First-principles data

With r²SCAN, we obtain for Ni2AuSn4 (R-3m) a resistivity × MFP, worst axis of 24.5 ×10⁻¹⁶ Ω m².
Calculations on tetragonal NaPmCr₂O₈ (I4̄m2) with r²SCAN yield an energy spacing of the two uppermost valence bands of 0.04 eV.
With r²SCAN, we obtain for hexagonal Ca₂LaAu₆ (P6/mmm) an unscreened plasma frequency of 4.40 eV, an rms band velocity at the Fermi level of 5.86 ×10⁵ m/s, a resistivity–mean free path product (ρλ) of 16.4 ×10⁻¹⁶ Ω m², a minimum unscreened plasma frequency of 3.93 eV, a highest plasma frequency ωp in any direction of 4.61 eV and a product of bulk resistivity and mean free path (ρ0λ) along the optimal axis of 14.9 ×10⁻¹⁶ Ω m².
With r²SCAN, we obtain for trigonal LaY(PO₄)₂ (P3̄m1) an elastic stiffness constant C11 of 182 GPa, an elastic stiffness constant C12 of 91.2 GPa, an elastic stiffness constant C13 of 68.0 GPa, an elastic stiffness constant C33 of 179 GPa, an elastic stiffness constant C44 of 52.4 GPa and an elastic stiffness constant C14 of 30.6 GPa.
Calculations on PdNi2Al (P4/mmm) (at 2.5 GPa) with r²SCAN yield a unit-cell edge length a of 3.606 Å, a length of lattice vector c of 3.707 Å, a mass density of 8.638 g/cm3, a nearest-neighbor distance averaged over all atoms of 2.550 Å, a smallest first-neighbour distance of palladium of 2.550 Å and a first-shell Pd bond distance (max.) of 2.586 Å.
With r²SCAN, we obtain for orthorhombic RbAg₂Hg₂F₇ (Immm) a theoretical electronic band gap of 0.11 eV.
With r²SCAN, we obtain for hexagonal dihafnium sulfide (P6₃/mmc) (T = 600 K) (remark: metallic, and in good metals electrons carry most of the heat; by r2SCAN, their part is 17 W/(m K) at 300 K; the lattice part leaves out scattering by electrons, so may be too high) a κph ∥ a of 20 W/m·K, a lattice contribution to the b-axis thermal conductivity of 20 W/m·K and a κL along c of 14 W/m·K.
Calculations on mobile holes (h⁺) in monoclinic MgZn₂O₃ (Cc) with r2SCAN+SOC yield a thermoelectric power at 300 K and a carrier density of 1e+18 cm⁻³ of 691 μV/K, a thermoelectric power at 300 K and a carrier density of 1e+19 cm⁻³ of 494 μV/K, a thermoelectric power at 300 K and a carrier density of 1e+20 cm⁻³ of 304 μV/K and a thermoelectric power at 300 K and a carrier density of 1e+21 cm⁻³ of 142 μV/K.
With r2SCAN+U, we obtain for monoclinic Nd₂CoMnO₆ (C2/m) a mass density of 7.20 g/cm3 and an energy above the lowest-energy combination of other phases of 15 meV/atom.
Calculations on rhombohedral Sr₃Lu₄O₉ (R32) with r²SCAN yield a ∂Eg/∂p of 8.5 meV/GPa, a theoretical band gap volume deformation potential of -1.07 eV, a theoretical derivative of the smallest direct gap with respect to ln V of -1.07 eV and an inverse volume compressibility of 126 GPa.
Experiment gives Yb3Pt4 (R-3) a volume of 19.28 Å³/atom (diffraction). Calculations on Yb3Pt4 (R-3) with r²SCAN yield a cell volume per atom of 19.9 Å³/atom.
With r2SCAN+U, we obtain for rhombohedral MnIn₂TiO₆ (R3) (T = 300 K) a median free path ℓ of the phonons that carry heat of 62 nm, a median group velocity of heat-carrying phonons of 3.1 km/s and a median lifetime of heat-carrying phonons of 17 ps.
With revTPSS, we obtain for tetragonal Pt₅NiZn₄ (P4/mmm) (remark: doubtful: it includes the strain energy of another functional's geometry) a formation enthalpy of -0.44 eV/atom.
Calculations on tetragonal Ag₂MgInTe₄ (I4̄) with r2SCAN+rVV10 yield a colour parameter L* of 56, a color coordinate a* of -9, a CIELAB b* of 2 and a colour coordinate C* (CIELAB) of 10.
Calculations on orthorhombic CaMg₃O₄ (Cmmm) with r2SCAN0 yield a magnetization M of 0.00 μB/atom.
With r²SCAN, we obtain for rhombohedral NaBaY(BO₃)₂ (R3̄) an O 2p PDOS per atom integrated over occupied states of 5.0 and a mean energy of the filled oxygen 2p states measured from the valence band edge of -2.44 eV.
Calculations on CoPtSi4 (P4/mmm) with r²SCAN yield a formation enthalpy of -0.44 eV/atom.
Calculations on Al₂₅.₆Si₁₂O₆₂.₄ glass with HSE (remark: a learned potential made the glass) yield a theoretical band gap including tail states of 5.411 eV.
With r²SCAN, we obtain for Pd6PtAu2 (C2/m) an elastic stiffness constant C44 of 72.9 GPa, an elastic stiffness constant C55 of 45.2 GPa, an elastic stiffness constant C66 of 70.4 GPa, an elastic stiffness constant C15 of 20.1 GPa, an elastic stiffness constant C25 of 0.2 GPa and an elastic stiffness constant C35 of -18.4 GPa.
With DFT-LDA, we obtain for rhombohedral Ta₂GeC (R3m) an average DOS within approximately ±0.2 eV of the Fermi level of 0.315 states/eV per atom and a ⟨vF⟩ of 5.865 10⁵ m/s.
Calculations on hexagonal Mg₃RhPd₂In₃ (P6̄2m) with r²SCAN yield a modulus of rigidity (G) of 28.7 GPa, a modulus of elasticity in tension of 77.6 GPa, a Poisson's coefficient ν of 0.35, a mass density of 7.32 g/cm3, an inverse volume compressibility of 80.6 GPa and a universal anisotropy of 1.2.
Calculations on monoclinic AgCoF₅ (C2/m) with r2SCAN+U yield a mean Bader atomic volume of silver of 16.1 Å3, a mean Bader atomic volume of cobalt of 7.1 Å3 and a mean Bader atomic volume of fluorine of 14.9 Å3.
Calculations on the (11-20) surface of Hf2ZrSiC4 (P3m1) (7.0 Å film) with r²SCAN yield a specific surface energy of 1.79 J/m².
With r2SCAN+rVV10, we obtain for orthorhombic La₁₀NiSb₅ (Pmc2₁) a saturation magnetisation μ_0M_s of 0.054 T and a Fermi-level spin polarization of -2 %.
Calculations on mobile holes (h⁺) in trigonal Sr₂(CN₂)F₂ (P3̄m1) with r2SCAN+SOC (remark: The holes are so heavy that they may hop rather than move in bands, which the calculation assumes) yield a maximum PF/τ at 300 K of 11 ×10¹⁰ W/(m K² s), a maximum PF/τ at 600 K of 12 ×10¹⁰ W/(m K² s) and a maximum PF/τ at 900 K of 11 ×10¹⁰ W/(m K² s).
With HSE, we obtain for BeInAlSiN4 (Pc) a cell volume per atom of 10.3 Å³/atom.
With HSE, we obtain for interstitial F in SbOF3 (P-1) (remark: further charges may be stable) a (1+/1−) defect level above the top of the valence band of 1.96 eV and a (1+/1−) defect level below the bottom of the conduction band of 2.94 eV.
Calculations on rhombohedral MoHf₂S₆ (R3̄) with r2SCAN+rVV10 (remark: without LO-TO splitting) yield a highest-frequency Γ mode without LO–TO splitting of 344 cm-1.
Calculations on the Ge_B defect in rhombohedral CaGe(BO₃)₂ (R3̄) with DD-RSH-CAM yield a (1+/1−) defect level above the top of the valence band of 6.43 eV and a (1+/1−) defect level below the bottom of the conduction band of 2.54 eV.
Calculations on MgCu2Zn4 (I4/mmm) with r²SCAN yield an avg. Bader charge (Mg) of 1.59 e, an avg. Bader charge (Cu) of -0.20 e and an avg. Bader charge (Zn) of -0.30 e.
Experiment gives KOH (orthorhombic) a formation enthalpy of -425 kJ/mol. Calculations on monoclinic caustic potash (P2₁/c) with r2SCAN+D3 yield a formation enthalpy of -1.49 eV/atom.
Calculations on FeGa2Se4 (P-42m) with r²SCAN (remark: not the ground state) yield a maximum site-projected spin moment of 3.414 μ_B.